Simulation summary

We ran r2SCAN+rVV10 on AlFe2Ge2 (space group P3m1) and found that its volume is 14 Å³/atom.
When Cu (space group Fm-3m) is calculated with optB86b-vdW, the volume is 12 Å³/atom. In experiments on Cu (Fm-3m), the volume is 11.81 Å³/atom (diffraction).
When Sc2SrO4 (space group P2_1/m) is calculated with SevenNet-0 (machine-learned potential), the volume is 14 Å³/atom.
When Cu4ScMg (space group F-43m) (+1% uniaxial strain along [111]) is calculated with OFR2, the volume is 14 Å³/atom.
We ran HSE06 hybrid DFT on Zn2PdMo (space group P4/mmm) and found that its volume is 14 Å³/atom.
When PbGdAgTe3 (space group P21/m) is calculated with r2SCAN+rVV10, the volume is 31 Å³/atom.
We ran r2SCAN meta-GGA on RhAu5Zn8 (space group I-4) and found that its volume is 16 Å³/atom.
We ran r2SCAN meta-GGA on Ga3K2 (space group I4/mmm) and found that its volume is 27 Å³/atom.
When AlIn2As3 (space group P-3m1) is calculated with PET-MAD-S 1.6 (machine-learned potential), the volume is 21 Å³/atom.
When Cd2Zr (space group Fddd) is calculated with r2SCAN meta-GGA, the volume is 22 Å³/atom.
When BiSrLiCl6 (space group P-31c) is calculated with r2SCAN+rVV10, the volume is 27 Å³/atom.
We ran r2SCAN meta-GGA on Al6CuNi3 (space group P3m1) and found that its volume is 14 Å³/atom.
When Al3Ni2CoY3 (space group P-62m) is calculated with GGA-PBEsol, the volume is 18 Å³/atom.
When ZrTl3Cd3 (space group R-3m) (1 + 1 superlattice) is calculated with r2SCAN meta-GGA, the volume is 25 Å³/atom.
We ran EAM (force field) on TaTi (space group P4/nmm) and found that its volume is 18 Å³/atom.
We ran DFT-LDA on TiHfSe2Te2 (space group P2/m) (-2% uniaxial strain along [010]) and found that its volume is 24 Å³/atom.